Calculated properties

| Formula | Symmetry | Theory | net magnetic moment μ [Bohr magnetons per atom] | expt. |
|---|---|---|---|---|
| CaMnS2 | No. 15 | r²SCAN+rVV10 | 0.00 | - |
| La2Co3NiSi4 | P-4m2 | r2SCAN | 0.00 | - |
| Ca3Fe2Cu2As4 | No. 13 | r2SCAN | 0.00 | - |
| L12-ordered CoPt3 | - | r2SCAN | 0.77 | saturation moment per atom 0.61 μB |
| HfVS3Se | No. 6 | r2SCAN | 0.17 | - |
| FeZn5 | No. 65 | r2SCAN | 0.00 | - |
| K2PbMnCl6 | No. 12 | r²SCAN+U+rVV10 | 0.00 | - |
| CoPa2SnO8 | No. 65 | r²SCAN+U | 0.00 | - |